First-principles data

When molybdenum trifluoride (space group Pm-3m, no. 221) is calculated with r²SCAN+U (remark: without LO-TO splitting), the highest phonon wavenumber at q = 0 (without LO–TO splitting) is 509 1/cm. When cubic sodium chlorate is calculated with B3LYP, the elastic modulus C33 is 47.4 GPa, the elastic modulus C44 is 12.7 GPa and the elastic modulus C66 is 12.7 GPa. Measurements on NaClO3 (P213) find a C44 of 11.7 GPa (at 298 K, by ultrasonic pulse superposition, on a single crystal). We ran HSE on a (010)-oriented K4Fe2O5 surface (space group P21/c, no. 14) (O termination above O and KFe, from the bulk band edges) and found that its E_vac − E_CBM is 0.32 eV. We ran r²SCAN on Ga7AlAs2Sb6 (space group R3m, no. 160) and found that its density is 5.280 g/cm³, its mean NN distance is 2.584 Å, its unit cell dimension a is 4.268 Å, its c is 83.47 Å and its ⟨d_NN⟩ (As site, 4-fold coordination) is 2.542 Å. We ran HSE on the neutral Pt_i defect in BaPt2Zn2 (space group I4/mmm, no. 139) (25-atom cell) and found that its near-Fermi-level density of states (DOS, window half-width ≈ 0.4 eV) is 0.273 states/eV per atom. When CdMnSnO4 (space group P4122, no. 91) is calculated with r²SCAN+U, the K_0 is 143 GPa. When GaAl3Sb4 (space group Pmn21) (start: r²SCAN) is calculated with G0W0 from r²SCAN, the minimum direct band gap E_g (G0W0 on r2SCAN) is 1.67 eV and the ΔE_g (direct minus fundamental, G0W0 from r²SCAN) is 0.12 eV. When Pb2TmSbO6 (space group C2/m) is calculated with r²SCAN (remark: 4f levels left out), the distance to the convex hull is 24 meV per atom, the density is 9.48 g/cm³ and the SOC-corrected formation energy is -2.040 eV per atom.